Crystal; Space group; System; Functional; Remark; Result; experimental value
CsRbAgAs; P2_1/m; in the CsRbAgSb lattice; DFT-HSE06; -; "mean nearest-neighbor separation 3.189 angstrom; mean As-site bond distance (CN = 2) 2.573 angstrom"; -
K2CaV2O7; P-1; -; r²SCAN shifted to the HSE06 gap; -; "n (λ = 589 nm, E at 49° to b) 1.79; n (λ = 589 nm, E at 42° to b) 1.87; principal index of refraction at λ = 589 nm with vibration direction 26° from c 1.91"; -
BaMgSn2; Pnma; -; DFT-r2SCAN; -; "reflectivity at 450 nm 56 %; reflectivity at 550 nm 54 %; reflectivity at 633 nm 50 %; reflectivity at 650 nm 50 %"; -
MnPtAsO6; C2/c; -; r²SCAN+U; -; "vibrational free energy F_vib at T = 50 K 76 meV/atom; vibrational free energy F_vib at T = 100 K 76 meV/atom; vibrational free energy F_vib at T = 200 K 69 meV/atom; vibrational free energy F_vib at T = 298 K 56 meV/atom; vibrational free energy F_vib at T = 600 K -17 meV/atom; vibrational free energy F_vib at T = 1000 K -168 meV/atom"; -
thallium cobalt trichloride (TlCoCl3); Pbca; -; r²SCAN+U; -; "elastic constant C11 44.8 GPa; elastic constant C12 13.5 GPa; elastic constant C13 8.7 GPa; elastic constant C22 38.3 GPa; elastic constant C23 16.3 GPa; elastic constant C33 37.2 GPa"; -
lanthanum cobalt oxyphosphide (LaCoPO); P4/nmm; -; DFT-r2SCAN; -; "La 5d contribution to N(E_F) in states per eV per La atom 0.097; La 4f contribution to N(E_F) in states per eV per La atom 0.029; Co 3d contribution to N(E_F) in states per eV per Co atom 0.42; P 3p contribution to N(E_F) in states per eV per P atom 0.26; O 2p contribution to N(E_F) in states per eV per O atom 0.022"; -
Ir2Si3Se3; R-3; -; the study of doping limits (r²SCAN+rVV10, against HSE06's band edges); -; "p-type doping limit relative to the valence band maximum -0.73 eV; E_CBM − E_pin for n-type doping 0.76 eV; max(n-type doping limit below CBM, p-type doping limit above VBM) 0.76 eV"; -
RbNbB2O6; Pmn2_1; -; DFT-r2SCAN; signs depend on the cell's orientation; "electronic term of the EO tensor element r33 -0.34 pm/V; electronic term of the EO tensor element r13 0.43 pm/V; electronic term of the EO tensor element r23 0.03 pm/V; electronic term of the EO tensor element r51 0.42 pm/V; electronic term of the EO tensor element r42 0.03 pm/V"; -
Ga2AsP(112) [zincblende (110)] on AlInP2(112) [zincblende (110)], coincidence cell 2; -; -; r²SCAN+rVV10 with dielectric-dependent hybrid r²SCAN band edges; not checked against measurements; "VBM of Ga2AsP relative to AlInP2 0.50 eV; CBM of Ga2AsP relative to AlInP2 -0.02 eV"; -
CsPtF6; R-3m; -; PET-MAD-S 1.6 (machine-learned potential); -; formation energy -1.95 eV/atom; -
MgB; R-3m; -; DFT-r2SCAN; -; formation energy -0.13 eV/atom; -
Sc2S; P-3m1; -; r²SCAN+rVV10; -; DOS near E_F (about ±0.2 eV) 0.882 states/eV per atom; -
Cs2KCd2Cl7; I4/mmm; -; r²SCAN+rVV10; -; formation energy -1.91 eV/atom; -
Heusler MgNi2Sn; -; -; DFT-r2SCAN; -; "real permittivity ε′ at 633 nm 2.6; imaginary part of the relative permittivity at 633 nm 9.7"; -
CuPdF4; Pc; -; r²SCAN shifted to the HSE06 gap; -; "zero-frequency electronic refractive index 1.75; ε_∞ 3.08; index of refraction n for 589 nm light 1.81; static electronic birefringence 0.066; optical anisotropy Δn (589 nm) 0.073; Abbe number (ν_d) 19"; -
Bi4Ge3O12; I-43d; -; vdW-DF3-opt2; -; atomic volume 15.4 Å³/atom; volume = 15.34 Å³/atom (diffraction)
LiGdCl4; I4_1/a; -; DFT-r2SCAN; -; elastic constant C16 5.1 GPa; -
Ba3Ni2Ga9; Immm; -; DFT-r2SCAN; -; "unscreened intraband plasma energy 3.14 eV; smallest principal Drude plasma energy ħω_p 2.63 eV; lowest plasmon excitation energy 11.74 eV; quasi-static Q_LSPR (−ε_1/ε_2) at 633 nm 0.08; solar absorptance of an opaque sample 43 %; luminous transmittance T_lum for a 10 nm thin film 24 %"; -
TiFe3Ni12; P4/mmm; -; DFT-r2SCAN; -; DOS at E_F 0.59 per eV per atom; -
Cu2HgSnTe4; I-42m; Hg on Cu's site; DFT-HSE06; further charges may be stable; "trap level E_t − E_v (1+/0) 0.39 eV; trap depth E_c − E_t (1+/0) 0.00 eV"; -
epsilon-Au3In; -; -; DFT-PBEsol; -; ρ(300 K) for 8 nm × 8 nm wire 18.0 micro-ohm cm; -
C-type scandium oxide; -; complex formed by a vacant Sc site and the H interstitial; DFT-HSE06; "the host may rearrange around v_Sc–H_i(+2); the host may rearrange around v_Sc–H_i(+1)"; "trap level E_t − E_v (2+/1+) 0.64 eV; trap depth E_c − E_t (2+/1+) 5.06 eV"; -
ScCoIr2B2; Cmmm; -; DFT-r2SCAN; -; "elastic constant C44 162 GPa; elastic constant C55 141 GPa; elastic constant C66 154 GPa"; -
In2(CN2)3; R-3c; Zn on In's site; r²SCAN with HSE06 band edges; further charges may be stable; "trap level E_t − E_v (0/1-) 0.91 eV; trap depth E_c − E_t (0/1-) 2.46 eV"; -